* CsLiThO3 [Cmcm]: r2SCAN meta-GGA convex hull distance ΔE_hull 10 meV per atom, E_coh per atom 5.67 eV/atom, density 6.24 g/cm^3, formation enthalpy with spin-orbit coupling -2.883 eV/atom
* B8 F32 Ga7 Ru1 [P1, No. 1]: r2SCAN0 (remark: the magnetic order is undecided) site magnetic moment (max.) 2.50 μB, μ_0M_s 0.05 T
* Ba4Sb2O [I4mm]: r2SCAN meta-GGA ordinary refractive index 2.843, refractive index for light polarized along the c axis 2.766
* Au1 Ge1 Mn1 [Cmcm, No. 63]: r2SCAN meta-GGA net magnetic moment μ 0.0 μB per atom
* luneburgite Mg₃[BPO₄(OH)₃]₂·6H₂O: r2SCAN+rVV10 incompressibility 57 GPa
* C₁₀H₁₈N₂O₂ [P-1, No. 2]: r2SCAN+rVV10 B/G 2.18, longitudinal wave speed cL 3.82 km/s, transverse sound velocity 2.04 km/s, average sound speed v_avg 2.28 km/s, θD 332 K, minimum lattice thermal conductivity κ_min 1.1 W m⁻¹ K⁻¹
* CdI2-type silicon disulfide: RPA@r2SCAN formation energy per atom -0.8 eV/atom; vs expt.: SiS2 (Ibam): formation enthalpy = -250 kJ/mol (298 K, thermochemical tables)
* Ca1 Rh2 Si2 [I4/mmm, No. 139], p-type transport: r2SCAN + spin-orbit coupling (remark: The undoped crystal's own electrons and holes change the coefficient by 10 μV/K or more up to 10²¹ per cm³ at 300 K, up to 10²¹ at 600 K and up to 10²¹ at 900 K, and the second set's often at heavier doping and lower temperature too. Those values hang on the overlap, and on giving electrons and holes the same relaxation time. HSE06 gives these bands no gap) thermopower at room temperature for a doping level of 1e+18 cm⁻³ 0 μV K⁻¹, thermopower at room temperature for a doping level of 1e+19 cm⁻³ 0 μV K⁻¹, thermopower at room temperature for a doping level of 1e+20 cm⁻³ 0 μV K⁻¹, thermopower at room temperature for a doping level of 1e+21 cm⁻³ 0 μV K⁻¹
* Ag1 F4 Na1 Zn1 [Imma, No. 74], zinc self-interstitial, in the growth that favours it most: r2SCAN with HSE06 band edges formation energy at the VBM for charge state 0 4.89 eV
* Ta14WIr [Cmmm]: r2SCAN meta-GGA incompressibility 219 GPa
* Mo₀.₇₅Nb₀.₂₅ [Im-3m, No. 229], substitutionally disordered alloy: r2SCAN meta-GGA formation energy per atom -0.1 eV/atom
* α-Bi(SeO₃)Cl, conduction-band electrons: r2SCAN + spin-orbit coupling thermopower at 900 K for a doping level of 1e+18 cm⁻³ -771 μV K⁻¹, thermopower at 900 K for a doping level of 1e+19 cm⁻³ -572 μV K⁻¹, thermopower at 900 K for a doping level of 1e+20 cm⁻³ -374 μV K⁻¹, thermopower at 900 K for a doping level of 1e+21 cm⁻³ -178 μV K⁻¹